First-principles data

Q: What does r2SCAN+rVV10 give for Fr2KLaBr6 (#225)?
A: The electron DOS effective mass is 15 mₑ, the effective DOS Nc (T = 300 K) is 1.5e+21 cm^-3, the CB1–CB2 separation is 0.00 eV, the effective mass of holes is 2.4 mₑ, the density-of-states mass md* for holes is 8.9 mₑ and the effective DOS Nv (T = 300 K) is 6.7e+20 cm^-3.

Task: estimate the DFT (r2SCAN) result for Ca2MgZn4Si3 (P-4m2).
Answer: Ca 3d PDOS at EF (states/eV/Ca atom) 0.23, Zn 3d PDOS at EF (states/eV/Zn atom) 0.010 and Si 3p PDOS at EF (states/eV/Si atom) 0.26

Task: estimate the DFT (r2SCAN) result for Sr2RhPtSn4 (#38).
Answer: 44 component of the elastic stiffness tensor in Voigt notation 23.1 GPa, 55 component of the elastic stiffness tensor in Voigt notation 23.6 GPa and 66 component of the elastic stiffness tensor in Voigt notation 57.5 GPa

Task: estimate the r2SCAN+rVV10 result for C12H13IN2O4 (P21).
Answer: number of electrons in occupied 2p states per C atom 2.6, barycentre of the filled part of the C 2p band referenced to the valence band edge Ev -5.45 eV, number of electrons in occupied 1s states per H atom 0.6, barycentre of the filled part of the H 1s band referenced to the valence band edge Ev -7.03 eV, number of electrons in occupied 2p states per O atom 4.8 and barycentre of the filled part of the O 2p band referenced to the valence band edge Ev -4.16 eV

Q: What does DFT (r2SCAN) give for Y3Mg3AuAl2 (P-62m)?
A: The E_f is -0.5 eV/atom.

Q: What does HSE06+BSE give for ordered Mg2Ta0.5Nb0.5N3 (#8)?
A: The binding energy of the lowest Q = 0 exciton is 0.401 eV and the BSE refractive index at 589 nm is 2.486.

Q: What does hybrid DFT (HSE06) give for MgNb2S4 (#58)?
A: The calculated VBM–CBM gap is 0.9 eV.

Task: estimate the PET-OMat-S+D3(BJ) (machine-learned potential) result for Ga2CS (#122).
Answer: softest optical mode frequency at q = 0 (negative if unstable) 111.7 cm^-1

Q: What does r2SCAN+U give for KCuPO4·H2O (#14)?
A: The magnitude of e²qQ/h at the Cu site is 57.1 MHz, the highest Cu NQR frequency is 29.0 MHz, the electric field gradient Vzz at P is -3.07 ×10²¹ V/m² and the EFG asymmetry (P) is 0.91.

Q: What does rev-vdW-DF2 give for InAlPSb (Pm)?
A: The volume per atom is 28 A^3/atom.

Task: estimate the DFT (r2SCAN) result for Sc3NiIr2 (#123).
Answer: hyperbolic spectral bandwidth Δ(ħω) 0.00 eV and mean imaginary part of the interband dielectric function from 800 to 2500 nm 42

Task: estimate the rev-vdW-DF2 result for ordered Cd0.5Hg0.5O (#51) (1 + 1 superlattice).
Answer: volume per atom 14 A^3/atom
Experimentally, Cd0.5Hg0.5O (C2/m) has a volume of 15.04 Å³/atom (diffraction).

Q: What does DFT (r2SCAN) give for LaPtSi2 (Cmcm)?
A: The shear modulus is 64.8 GPa, the Young's modulus E is 166 GPa, the Poisson's ratio is 0.28, the D_calc is 8.23 g/cm^3, the bulk modulus B is 124 GPa and the universal elastic anisotropy index is 0.08.

Task: estimate the r2SCAN+rVV10 result for Fm-3m Cu(100) on P42/nmc HfO2(001) (remark: this method failed a lab check: work of separation).
Answer: work of separation (WoS) 1.08 J m-2

Task: estimate the r2SCAN+rVV10 result for Ge–Te glass (49 at.% Ge and 51 at.% Te) (remark: a learned potential made the glass; this method failed its lab check; its conductivities tend to be low).
Answer: harmonic Allen-Feldman heat conductivity at 300 K 0.177 W/(m·K) and 300 K thermal diffusivity 0.133 mm²/s

Q: What does DFT (r2SCAN) give for AlB2-type hafnium diboride (#191) (+2.25% biaxial strain in the (10-10) plane)?
A: The softest optical mode frequency at q = 0 (negative if unstable) is 407.5 cm^-1.